Simulation summary

We ran DFT (r2SCAN) on orthorhombic CuO₄Se (space group #62) (remark: Some of its fitted couplings may be false, so none of these values can be relied on) and found that its AFM ordering temperature (TN) is 34 K, its magnetic ordering temperature in the mean-field approximation is 55 K, its Curie-Weiss temperature θCW is -49 K, its magnon bandwidth is 30 meV and its fastest spin-wave speed is 16 km/s. When it is measured, the Néel temperature is 34 K (on a powder).
When TiNb2Si2 (space group P4/mbm) (-0.75% biaxial strain in the (001) plane) is calculated with PET-OMat-S (machine-learned potential), the E_strained − E_unstrained is 1.819 meV per atom and the average in-plane stress (σxx + σyy)/2 (tensile > 0) is -2.487 GPa.
We ran DFT (r2SCAN) on monoclinic CaO₇Si₂Ti (space group #5) and found that its elastic modulus c44 is 61.1 GPa, its elastic modulus c55 is 100 GPa, its elastic modulus c66 is 61.4 GPa, its elastic modulus c15 is -3.1 GPa, its elastic modulus c25 is 40.4 GPa and its elastic modulus c35 is 21.0 GPa.
When hexagonal strontium calcium gallium silicide SrCaGa₂Si₂ (space group #194) is calculated with DFT (r2SCAN), the superconducting gap Δ is 1.3 meV, the relative spread of SC gap values is 67 %, the London penetration length is 91 nm, the coherence length is 34 nm, the phonon-enhanced Sommerfeld coefficient is 13 mJ/(K² mol of formula units) and the D(EF) including both spins is 0.43 per eV per atom.
When fresnoite-type Na₂O₈P₂V is calculated with r2SCAN+U, the theoretical density is 2.87 g/cc.
We ran DD-RSH-CAM on a H interstitial in trigonal Mo₂SSe₃ (space group #156) and found that its (0/+) donor level above the valence band is 0.94 eV and its (0/+) donor level below the conduction band is 0.29 eV.
We ran DFT (r2SCAN) on orthorhombic yttrium zinc telluride Y₄ZnTe (space group #62) and found that its density of states at the Fermi energy is 0.78 per eV per atom.
We ran DFT (r2SCAN) on a Cu-on-Ag substitution in tetragonal Au₅AgGa₂ intermetallic (space group #140) (1/4 substitution) and found that its lattice parameter along the a axis is 7.051 angstrom, its lattice constant c is 10.98 angstrom, its doped-site bond distance d_avg, averaged over the 10 nearest neighbours is 2.772 angstrom and its ΔV_atom/V_atom is -1.100 %.
When orthorhombic uranium americium oxide UAm₃O₇ (space group #63) is calculated with r2SCAN+U, the electron effective mass is 12.00 m_0.
When cubic rubidium sodium vanadium bromide Rb₂NaVBr₆ (space group #225) is calculated with r2SCAN+U+rVV10, the formation energy is -1.59 eV/atom.
We ran DFT (r2SCAN) on the (10-11) surface of TiReSi (space group P-62m) and found that its γ_surf is 2.93 J/m².
We ran r2SCAN with HSE06 band edges on an O vacancy in orthorhombic potassium cadmium oxide K₂CdO₂ (space group #60) (remark: further charges may be stable) and found that its FWHM at 300 K of the luminescence from hole capture by a centre of charge 0 is 0.47 eV.